[HSEsol] PdLuBa₂O₆ (space group Fm3̄m): density of states within about 0.2 eV of the Fermi level = 0.855 states/eV per atom
[PBEsol] B2 AlFe, shear strain of +1.5% between the [001] and [110] directions: density of states within about 0.2 eV of the Fermi level = 1.106 states/eV per atom, mean Fermi velocity = 3.146 10⁵ m/s, spin polarisation near the Fermi level = -72.45 %, largest spin moment on one atom = 0.706 μB, energy relative to the unstrained cell = 1.206 meV/atom, shear stress = 2.264 GPa [experimental value: unstrained AlFe (Pm-3m): ordered moment 0 μB (for Fe)]
[BEEF-vdW] Sc2GaP (space group Cmcm): density of states within about 0.2 eV of the Fermi level = 0.529 states/eV per atom
[PBEsol] Mo2Co2PtNi (space group P4/mmm), on the lattice of Fe2Co2PtNi: density of states within about 0.2 eV of the Fermi level = 1.007 states/eV per atom
[PBEsol] Pd₃Zr (100) (space group I4/mmm), 4.0 Å slab: density of states within about 0.2 eV of the Fermi level = 0.757 states/eV per atom
[vdW-DF3-opt1] InCu₅ (space group P6̄2m): density of states within about 0.2 eV of the Fermi level = 0.302 states/eV per atom
[HSE06] InPd₆La₂ (101̄1) (space group P3̄m1), 11.6 Å slab: density of states within about 0.2 eV of the Fermi level = 0.259 states/eV per atom
[rev-vdW-DF2] LaPdSb2, (100) film, about 9 Å thick: density of states within about 0.2 eV of the Fermi level = 0.707 states/eV per atom
[HISS] ZnNiRuTi (space group Pmmm): density of states within about 0.2 eV of the Fermi level = 0.178 states/eV per atom, mean Fermi velocity = 4.144 10⁵ m/s
[r²SCAN] AlPtY₂ (space group Amm2): density of states within about 0.2 eV of the Fermi level = 0.909 states/eV per atom, mean Fermi velocity = 2.574 10⁵ m/s, Drude plasma energy (mean over directions) = 2.857 eV, resistivity times mean free path, ρλ (mean over directions) = 18.76 10⁻¹⁶ Ω m²
[HSE06] CuMgO₂ (space group Cmme): density of states within about 0.2 eV of the Fermi level = 0.145 states/eV per atom
[LDA] NbTi₂CN₂ (space group I4/mmm): density of states within about 0.2 eV of the Fermi level = 0.351 states/eV per atom